DFT results

DFT-r2SCAN predicts that the (20-3) monoclinic Mg25Al2O28 surface [C2/m, No. 12] has a surface formation energy of 1.05 J/m2.

DFT-r2SCAN predicts that La7Co2In3 [Cmmm] has a mass per unit volume of 6.64 g/cc.

DFT-HSE06 gives half-Heusler TiIrAs [F-43m] a theoretical bandgap energy of 1.66 eV.

r2SCAN+rVV10 and r2SCAN gives orthorhombic MgCdTe2 [Pmc2_1, No. 26] a vibrational frequency with the highest IR intensity of 245 1/cm, an intensity of the strongest IR band of 166 km/mol, a total IR intensity of 759 km/mol and an ω_LO,max of 280 1/cm.

DFT-r2SCAN gives hexagonal Cu6ZnSn [P-6m2, No. 187] an intraband plasma frequency of 7.32 eV, a r.m.s. Fermi speed of 9.28 ×10⁵ m/s, a resistivity–mean free path product (ρλ) of 9.06 ×10⁻¹⁶ Ω m², a min. plasma freq. of 6.88 eV, a maximum Drude plasma frequency of 8.14 eV and a ρλ along the most favorable axis of 7.58 ×10⁻¹⁶ Ω m².

DFT-r2SCAN predicts that tetragonal Ca2Ge7O16 [P-4b2, No. 117] (at a temperature of 600 K) has a median mean free path Λ of thermal energy carriers of 3.6 nm, a median group velocity of heat-carrying phonons of 2.0 km s⁻¹ and a median lifetime of heat-carrying phonons of 1.7 ps.

PET-OMAD-S+D3(BJ) (machine-learned potential) gives delafossite YCuO2 [R-3m, No. 166] (ε_biax = +1% in the (0001) plane) a V/N of 15.0 Å^3/atom.

DFT-HSE06 gives triclinic AuSn8W7O32 [P1, No. 1] a theoretical bandgap energy of 1.17 eV.

r2SCAN+rVV10 predicts that tetragonal iron phosphate (FePO4) [I4_1/a, No. 88] (external pressure of 6 GPa) has a net magnetization of 0.83 μ_B/atom.

Experimentally, NiO (R-3m) has a band gap of 4.0 eV (powder, O K-edge x-ray emission and absorption). BLYP+U gives NiO [R-3m] a theoretical largest spacing between adjacent energy levels near the Fermi level of 3.652 eV and a theoretical HOMO-LUMO gap of 3.652 eV.

DFT-r2SCAN predicts that TiTaMoMn [F-43m] has a Fermi-level DOS projected onto Ti 3d orbitals (per eV per Ti atom) of 0.86, a Fermi-level DOS projected onto Ta 5d orbitals (per eV per Ta atom) of 0.51, a Fermi-level DOS projected onto Mo 4d orbitals (per eV per Mo atom) of 0.48 and a Fermi-level DOS projected onto Mn 3d orbitals (per eV per Mn atom) of 1.22.

r2SCAN+U predicts that orthorhombic RbSrMoF6 [Imma, No. 74] has a theoretical bandgap energy of 3.77 eV.

MACE-MPA-0+D3(BJ) (machine-learned potential) predicts that AuBiOSe [P4/nmm] has a lowest zone-center optical phonon frequency (negative if imaginary) of -45.16 1/cm.

optPBE-vdW gives KBaMo6Se6 [P-6] a V/N of 23.2 Å^3/atom.

DFT-r2SCAN gives SrTiF6 [R-3] a B/G of 0.38, a longitudinal wave speed c_L of 2.21 km s⁻¹, a sound velocity v_T (shear mode) of 1.69 km s⁻¹, a v_m of 1.81 km s⁻¹, a Debye temperature of 209 K and a minimal lattice thermal conductivity (k_min) of 0.47 W/(m·K).

DFT-r2SCAN gives orthorhombic ZrRhPtAu [Pmmm, No. 47] an occupation n_4d per Zr atom of 2.9, an occupied Zr 4d band centre relative to E_F of -4.15 eV, an occupation n_4d per Rh atom of 8.4, an occupied Rh 4d band centre relative to E_F of -3.06 eV, an occupation n_5d per Pt atom of 9.0 and an occupied Pt 5d band centre relative to E_F of -4.27 eV.

DFT-PBEsol predicts that monoclinic PbSn2ZnSeS3 [Cm, No. 8] has a directionally averaged hole effective mass (harmonic mean) of 0.378 m_e, a Voigt–Reuss–Hill shear modulus of 19.44 GPa, a Young's modulus E in the Hill approximation of 49.56 GPa, an ω_max(Γ) of the simulation cell of 311.9 1/cm, an enthalpy of mixing ΔH_mix from the Cm end members PbSn2ZnS4 and PbSn2ZnSe4 of -3.230 meV per atom and a Poisson's ratio (Hill) of 0.275.

DFT-PBEsol predicts that K2Zn2PAs [P-6m2] (remark: doubtful: two programs disagree under PBEsol) has a mean phonon thermal conductivity κ_ph at a temperature of 300 K of 3.568 W/(m·K), a phonon thermal conductivity κ_ph in the plane normal to c at 300 K of 4.830 W/(m·K) and an orientation-averaged phonon thermal conductivity at 300 K for isotopically pure material of 3.647 W/(m·K).

WC gives tetragonal CdTiGa2 [P4/mmm, No. 123] a lowest zone-center optical phonon frequency (negative if imaginary) of 110.8 1/cm.

DFT (LDA) gives cubic TaCoNiAl [F-43m, No. 216] (remark: doubtful: it includes the strain energy of another functional's geometry) a formation energy per atom of -0.47 eV atom⁻¹.

r2SCAN+U+rVV10 predicts that rhombohedral Na3Li3CoBr8 [R-3m, No. 166] has an electric field gradient V_zz at Na of -0.26 ×10²¹ V/m², an asymmetry parameter of the electric field gradient at Na of 0.32, a Na NQCC (absolute value) of 0.666 MHz, a position of the highest-frequency peak in the sodium NQR spectrum of 0.339 MHz, an electric field gradient V_zz at Li of 0.008 ×10²¹ V/m² and an asymmetry parameter of the electric field gradient at Li of 0.68.

DFT-r2SCAN predicts that orthorhombic TiFeSi [Amm2, No. 38] has a net magnetization of 0.00 μ_B/atom.

DFT-r2SCAN predicts that CaZnP2O7 [P21/c] has a bulk modulus K of 76 GPa.

MACE-MPA-0 (machine-learned potential) gives Pt7Ni [Fm-3m] a V/N of 15.2 Å^3/atom.